We ran DFT-HSE06 on Tl4Ta2Se11 (P-1) and found that its computed bandgap is 1.63 eV.
We ran r2SCAN+rVV10 on cesium palladium selenide (Cs$_2$Pd$_3$Se$_4$) (Fmmm, No. 69) and found that its cell volume per atom is 28.2 Å³ per atom.
We ran rev-vdW-DF2 on a sheet of hafnium zirconium tin sulfide (HfZrSn$_2$S$_8$) (Pm, No. 6) (2-layer stack) and found that its cleavage energy is 0.31 J m⁻².
When antifluorite lithium oxide is calculated with DFT-PBE, the hole conductivity effective mass (directional harmonic mean) is 1.366 m_0.
When nickel monosilicide (NiSi) (Pmmn, No. 59) is calculated with DFT-PBEsol, the logarithmic average phonon frequency ω$_{log}$ is 21.2 meV and the λ⟨ω²⟩ is 166 meV².
When barium palladium antimonide (BaPdSb) (P$\bar{6}$m2, No. 187) is calculated with PBEsol with the coupling to phonons, the linear specific heat coefficient is 6.42 mJ/(mol K²).
We ran PET-OMAD-S (machine-learned potential) on the Ni-Cu-Al compound NiCu$_2$Al$_3$ (P4/mmm, No. 123) and found that its lowest zone-center optical phonon frequency (negative if imaginary) is 120.5 cm-1.
When the Mn-Pd-Au compound Mn$_8$PdAu (P4/mmm, No. 123) is calculated with DFT-r2SCAN, the maximum local magnetic moment is 3.96 μB, the magnetization is 0.00 T, the magnitude of the spin polarization at the Fermi level is 0.0 % and the ferromagnetic stabilization energy relative to the lowest competing magnetic order is -235 meV per magnetic atom.
When titanium aluminum nitride (TiAlN$_2$) (P$\bar{4}$m2, No. 115) is calculated with DFT-PBE, the incompressibility is 190 GPa.
When rubidium calcium cobalt hydride (RbCaCoH$_6$) (F$\bar{4}$3m, No. 216) is calculated with DFT-HSE06, the computed bandgap is 4.28 eV.
When tantalum iron boride (TaFeB) (P$\bar{6}$2m, No. 189) is calculated with DFT-r2SCAN, the magnetization M is 0.11 μ_B/atom.
We ran PET-OMat-S (machine-learned potential) on zinc-blende ZnS (F-43m) (+1.5% biaxial strain in the (001) plane) and found that its cell volume per atom is 20.5 Å³ per atom. As measured, unstrained ZnS (F-43m) has a volume of 20.51 Å³/atom (diffraction).
When α′-Ag3In (Pm-3m) (-1.5% biaxial strain in the (001) plane, other dimensions held) is calculated with MACE-MPA-0 (machine-learned potential), the lowest zone-center optical phonon frequency (negative if imaginary) is 88.17 cm-1.
We ran MACE-MPA-0+D3(BJ) (machine-learned potential) on a sheet of Bi2OS2 (P4/nmm) (2 layers) and found that its cleavage energy is 0.83 J m⁻².
When the Tm-Ni-Al compound Tm$_5$NiAl$_2$ (I4/mcm, No. 140) is calculated with DFT-r2SCAN, the mass density is 8.39 g/cm^3, the formation energy ΔE$_{cp}$ relative to the most competing phases is 87 meV per atom and the total DOS at the Fermi energy is 0.82 per eV per atom.
When manganese technetium bromide (MnTcBr$_6$) (P312, No. 149) is calculated with r2SCAN+U, the formation energy per atom is -0.77 eV/atom.